Calculated properties

r²SCAN gives the (001) face of monoclinic yttrium ruthenium oxide YRuO4 (No. 14) (top layer RuO, then O, from the bulk band edges) an E_vac − E_VBM of 5.95 eV.
r²SCAN predicts that Hf2Cr3Si (R-3m) has a resistivity–mean free path product along the worst axis of 19.8 ×10⁻¹⁶ Ω m².
r2SCAN+rVV10 predicts that rhombohedral tin disulfide (No. 166) has a cell volume per atom of 23.3 Å^3/atom.
r²SCAN gives tetragonal La-Mg-Rh compound LaMgRh2 (No. 123) an interband contribution to ε_2 at 3 eV of 14 and an interband contribution to ε_2 at 5 eV of 11.
r²SCAN gives monoclinic Ba2Pd6GeSb (No. 12) a number of 4p electrons per germanium atom in filled states of 3.0, a normalized first moment of the occupied Ge 4p projected density of states about E_F of -3.21 eV, a number of 5s electrons per antimony atom in filled states of 1.6, a normalized first moment of the occupied Sb 5s projected density of states about E_F of -10.10 eV, a number of 5p electrons per antimony atom in filled states of 3.8 and a normalized first moment of the occupied Sb 5p projected density of states about E_F of -3.26 eV.
PBEsol predicts that rhombohedral Ru-Rh-Co compound RuRh2Co (No. 166) has a C12 of 171.1 GPa, a C13 of 139.2 GPa, a C33 of 545.2 GPa, a C44 of 143.5 GPa, a maximum site-projected spin moment of 1.716 μB and a ν (Hill average) of 0.252.
r²SCAN gives orthorhombic calcium plumbate (No. 55) a cell volume per atom of 13.8 Å^3/atom. When it is measured, the volume is 13.73 Å³/atom (diffraction).
r²SCAN gives cubic Ti-Fe-Ni compound Ti2FeNi (No. 225) an E_f of -0.27 eV/atom. Experiment gives Ti2FeNi (alloy, Pm-3m) a formation enthalpy of -136.8 kJ/mol (300 K, solution calorimetry in liquid Al).
r2SCAN+rVV10 predicts that tetragonal Sr-Ag-Bi compound Sr4Ag3Bi8 (No. 115) has a DOS at E_F with SOC of 0.57 per eV per atom.
RPBE predicts that orthorhombic Na3VB6O13 (No. 19) (remark: it relaxed far from the starting structure) has an E_f of -2.26 eV/atom.
HSE12 predicts that Mn2Fe4AlIn5 (I4/mmm) (remark: doubtful: it relaxed to a cell whose proportions differ from the given one's by over 8%) has a theoretical band-gap energy of 0.00 eV.
r2SCAN+rVV10 predicts that a-Te-Se-Ge (38 at.% Se and 17 at.% Ge, balance Te) (remark: a learned potential made the glass; this method failed its lab check; its conductivities tend to be low) has a k_AF (T = 600 K) of 0.123 W/(m·K).
PBEsol predicts that trigonal Ta-W-Co compound Ta2W3Co4 (No. 164) has a lowest Γ-point phonon frequency excluding acoustic modes (imaginary reported as negative) of 60.57 cm⁻¹.
r2SCAN+rVV10 gives C32H24N2O8Rh2 (C2/m) a number of 2p electrons per nitrogen atom in filled states of 3.2, a VBM-referenced center of mass of the occupied N 2p partial DOS of -5.63 eV, a number of 1s electrons per hydrogen atom in filled states of 0.7, a VBM-referenced center of mass of the occupied H 1s partial DOS of -6.68 eV, a number of 4d electrons per rhodium atom in filled states of 7.6 and a VBM-referenced center of mass of the occupied Rh 4d partial DOS of -1.79 eV.
HSE06 predicts that triclinic KNaFeSi4O10 (No. 2) has an electronic dielectric constant of 2.40, an index of refraction (n) of 1.55, an optical birefringence of 0.029, a normal-incidence reflectivity from ε_∞ of 0.046 and an electronic polarisability of 17.8 Å³ per formula unit. As measured, it has a refractive index of 1.56 (fenaksite, at 589 nm, middle principal value, natural sample).
r²SCAN gives monoclinic iron titanium sulfide FeTi6S12 (No. 12) a volume dependence of the magnetic moment, ∂ln m/∂ln V of 1.13 and an incompressibility K of 49.5 GPa.
MACE-MPA-0 (machine-learned potential) gives In4SbPBi2 (I-4) (+2% biaxial strain in the (001) plane) a cell volume per atom of 35.4 Å^3/atom.
r2SCAN+rVV10 gives trigonal Y3Sb2As (No. 164) an optical dielectric constant (real part, 633 nm) of 10 and an ε″(633 nm) of 11.
r²SCAN predicts that Sc5Mg4Au (P4/mmm) has an optical dielectric constant (real part, 633 nm) of -3.3 and an ε″(633 nm) of 17.
r2SCAN+U+rVV10 gives monoclinic Ge3VCl9 (No. 9) a magnetic moment at the V site of 1.68 μB.
r2SCAN+rVV10 predicts that monoclinic ruthenium rhodium antimonide RuRhSb6 (No. 12) has a ruthenium electric field gradient (V_zz) of 3.82 ×10²¹ V/m², an EFG asymmetry parameter η at the Ru site of 0.13, a size of the Ru NMR quadrupolar coupling C_Q of 42.5 MHz, a Ru NQR frequency ν_NQR (highest line) of 12.7 MHz, a rhodium electric field gradient (V_zz) of 2.06 ×10²¹ V/m² and an EFG asymmetry parameter η at the Rh site of 0.24.
HSE06 predicts that orthorhombic In-Bi compound In13Bi3 (No. 38) has a N(E) within ~0.4 eV of E_F of 0.428 states/eV per atom.
r2SCAN+rVV10 gives a palmierite-type barium orthovanadate (0001)/trigonal MgAl2C2(0001) stack an interfacial work of separation of 0.445 J/m², a shortest film–substrate distance of 2.04 Å and an interface dipole Δ of -3.34 eV.
r²SCAN gives tetragonal Zr-Co-Al compound ZrCo2Al5 (No. 139) a plasma energy of 3.30 eV, a Fermi-surface rms average of v_F of 3.89 ×10⁵ m/s, a ρλ of 18.9 ×10⁻¹⁶ Ω m², a smallest intraband plasma frequency of 2.35 eV, a largest principal value of ω_p of 3.68 eV and a ρ × λ (best axis) of 15.3 ×10⁻¹⁶ Ω m².
HSE06 + spin-orbit coupling gives monoclinic lanthanum phosphide LaP7 (No. 14) an undoped electrical conductivity over relaxation time along the best-conducting direction at 900 K of 0.0037 ×10¹⁸ per Ω m s, an undoped σ/τ along the second-best conducting axis at 900 K of 0.0012 ×10¹⁸ per Ω m s and a smallest principal value of intrinsic σ/τ at 900 K of 0.00090 ×10¹⁸ per Ω m s.
r²SCAN gives tetragonal lanthanum gold indium germanide La2Au4InGe3 (No. 115) a free-carrier plasma energy without interband screening of 4.25 eV, a minimum Drude plasma frequency over polarization directions of 3.39 eV, a lowest plasmon frequency of 12.65 eV, a plasmonic FOM (−Re ε/Im ε) at 633 nm of 0.05, a total solar absorptance of an opaque surface of 43 % and a VLT (10 nm film) of 24 %.
r2SCAN+rVV10 gives C9H10N4O3 (P-1) a number of 2p electrons per carbon atom in filled states of 2.4, a VBM-referenced center of mass of the occupied C 2p partial DOS of -5.53 eV, a number of 1s electrons per hydrogen atom in filled states of 0.6, a VBM-referenced center of mass of the occupied H 1s partial DOS of -5.45 eV, a number of 2p electrons per oxygen atom in filled states of 4.3 and a VBM-referenced center of mass of the occupied O 2p partial DOS of -4.09 eV.
r2SCAN+rVV10 gives trigonal magnesium scandium indium iodide MgScInI6 (No. 149) an E_f of -1.11 eV/atom.
r2SCAN+rVV10 gives orthorhombic BaAu2SiS4 (No. 23) an E_f of -0.98 eV/atom.
r²SCAN predicts that orthorhombic Ti-Mo compound TiMo (No. 74) has a modulus of rigidity (G) of 50.3 GPa, an elastic modulus of 138 GPa, a Poisson's ratio (μ) of 0.37, a crystallographic density D_x of 7.48 g cm⁻³, an incompressibility K of 172 GPa and a universal anisotropy of 3.0.
r²SCAN predicts that Ca3Ir4Si4 (Immm) has an average partial charge on calcium by Bader partitioning of 1.43 e, an average partial charge on iridium by Bader partitioning of -1.81 e and an average partial charge on silicon by Bader partitioning of 0.73 e.
a dielectric-dependent hybrid + spin-orbit coupling predicts that the Ba0.5Sr0.5TiO3/potassium niobate interface (substrate: Ba0.5Sr0.5TiO3(001)) has a valence-band edge of Ba0.5Sr0.5TiO3 above that of KNbO3 of 0.182 eV, a theoretical E_g(Ba0.5Sr0.5TiO3) of 3.29 eV and a theoretical E_g(KNbO3) of 2.94 eV.